Simulation summary

compound & symmetry & system & functional & volume [Å³/atom] & measured \\
\hline
AgAlTe2 & I-42d & -1.6% biaxial strain in the (110) plane & PBEsol & 29.4 & unstrained AgAlTe2 (I-42d): volume = 29.31 Å³/atom (diffraction) \\
Hf3ZrGe4Sb4 & I4mm & - & r2SCAN & 20.8 & - \\
Pt$_2$Nb$_3$ & #139 & - & PET-OMat-S (machine-learned potential) & 16.9 & - \\
Al$_9$Co$_2$Mg & #191 & - & r2SCAN & 16.6 & - \\
ThMgN$_2$ & #156 & - & r2SCAN & 16.2 & - \\
ScRb$_3$Si$_2$O$_7$ & #194 & - & r2SCAN & 14.9 & - \\
AlCuAgNi & #47 & +1% biaxial strain in the (001) plane & r2SCAN & 13.3 & - \\
Ni$_3$CoHf$_4$Ge$_4$ & #121 & -1% biaxial strain in the (001) plane & PET-OMat-S (machine-learned potential) & 15.5 & - \\
Ir$_2$RhNb & #123 & - & SevenNet-l3i5 (machine-learned potential) & 15.1 & - \\
Ca8Au2N3 & C2/m & - & r2SCAN & 24.1 & - \\
Zr2Ti2Mo3N7 & R3m & - & PBEsol & 10.2 & - \\
SrBaO$_4$ & #65 & -1% biaxial strain in the (100) plane & r²SCAN+D4 & 15.0 & - \\
MoZr$_2$O$_6$ & #2 & - & HSE06 & 11.2 & - \\
ScCuTe$_2$ & #160 & - & r²SCAN+rVV10 & 26.0 & - \\
BaAgTlF$_6$ & #149 & - & r2SCAN & 19.2 & - \\
NpAg$_2$CaCl$_8$ & #10 & - & r²SCAN+rVV10 & 26.5 & - \\